Computed values

crystal & symmetry & case & method & remark & result & expt. \\
\hline
FeSi₄P₄ & P1 & - & r²SCAN+SOC & The undoped crystal's own electrons and holes change the coefficient by 10 μV/K or more up to 10¹⁸ per cm³ at 900 K, and the second set's often at heavier doping and lower temperature too. Those values hang on the gap, and on giving electrons and holes the same relaxation time. r2SCAN usually makes a gap too narrow. HSE06 gives these bands a gap of 1.76 eV & intrinsic Seebeck coefficient at 600 K -670 μV/K; intrinsic Seebeck coefficient at 900 K -476 μV/K & - \\
FeAs₂O & Pmc2₁ & -3.6% uniaxial deformation along [100], cell otherwise fixed & r²SCAN+D3(BJ) & - & highest zone-center phonon frequency of the computed cell 586.9 cm⁻¹; maximum spin magnetic moment on a single atom 3.135 μB; longitudinal stress in uniaxial tension (+) or compression (−) -5.656 GPa & - \\
Cs₂PbF₄ (cesium lead fluoride) & I4/mmm & - & r2SCAN & - & energy above the convex hull 12 meV/atom; cohesion energy 3.84 eV per atom; density 5.26 g/cm³; spin-orbit-corrected formation energy per atom -2.688 eV per atom & - \\
zinc-blende mercuric telluride & - & - & r²SCAN+rVV10 & - & compression modulus 43 GPa & bulk modulus = 42.3 GPa \\
NaAu₃HfTe₄ (sodium gold hafnium telluride) & P4̄3m & - & r2SCAN & - & electron band mass 0.14 mₑ & - \\
TiO₂ glass & - & Au at an interstitial site (Auᵢ), site-to-site average & HSE06 & this method failed its lab check; a learned potential made the glass & effective Hubbard correlation energy U of the defect in the +2 charge state -0.32 eV & - \\
Cd₂ZnTe₃ (cadmium zinc telluride) & P1 & neutral Cu at an interstitial site (Cuᵢ), 36-atom supercell, referenced to the pure elements & LDA & doubtful: it includes the strain energy of another functional's geometry & E_form 2.15 eV & - \\
gamma-eucryptite (LiAlSiO₄) & Pc & - & r²SCAN shifted to the HSE06 gap & - & E_onset (direct absorption, α = 1/μm) 7.99 eV; calculated absorption edge offset above E_g 0.95 eV; E_onset (direct absorption, α = 10/μm) 8.44 eV; linear absorption coefficient (direct transitions, 589 nm) 0.00 per μm; ideal solar cell efficiency for a 0.5 μm thick absorber with direct absorption only 0.0 % & - \\
wurtz-kesterite Li₂ZnSnSe₄ & - & - & r2SCAN & - & piezoelectric stress coefficient e_33 maximized over crystal orientation 0.16 C/m²; highest longitudinal piezoelectric charge constant d 3.7 pC/N; largest shear piezoelectric modulus d 7.8 pC/N; magnitude of the hydrostatic piezoelectric coefficient d_h 0.9 pC/N; maximum longitudinal g coefficient 50.3 mV m/N; maximum piezoelectric coupling k² for the thickness mode 0.5 % & - \\
Sc-Ga compound ScGa₂ & I4₁/amd & - & r2SCAN & - & ħω_p (intraband, unscreened) 3.71 eV; smallest principal value of unscreened ħω_p 2.81 eV; energy of the lowest plasmon mode 14.47 eV; localised surface plasmon Q factor (−ε_1/ε_2) for 633 nm light 0.10; solar absorptance at zero transmittance 36 %; VLT (10 nm film) 17 % & - \\
Al4Sb3As & P-43m & - & HSE06+SOC & - & intrinsic Seebeck coefficient at 600 K -367 μV/K; intrinsic Seebeck coefficient at 900 K -224 μV/K & - \\
RbKCsP (rubidium potassium cesium phosphide) & P6₃mc & - & PBEsol+SOC & - & calculated band-gap energy 0.00 eV & - \\
Tl2MoI4Cl2 & P-1 & - & r²SCAN+U+rVV10 & - & magnitude of the Mo spin magnetic moment with spin-orbit coupling 2.10 μB & - \\
Cu3TaTe3Se & R3m & - & r2SCAN & - & powder d_eff 21.7 pm/V; max. d_SHG (all polarizations parallel) 31.5 pm/V; Miller's delta 0.055 pm/V & - \\
SrZr₄(AsO₄)₆ & R3̄ & N on the O site (N_O), 18f (0.01, 0.18, 0.09) & r²SCAN with HSE06 band edges & - & (0/+) CTL above the VBM 1.57 eV; (0/+) CTL below the CBM 4.83 eV; (-/0) CTL above the VBM 2.80 eV; (-/0) CTL below the CBM 3.60 eV & - \\
RbCa₂PuCl₈ (rubidium calcium plutonium chloride) & P2/m & - & r²SCAN+U & - & minimum Ca–Cl interatomic distance 2.71 Å; minimum Pu–Cl interatomic distance 2.71 Å; minimum Rb–Cl interatomic distance 3.11 Å & - \\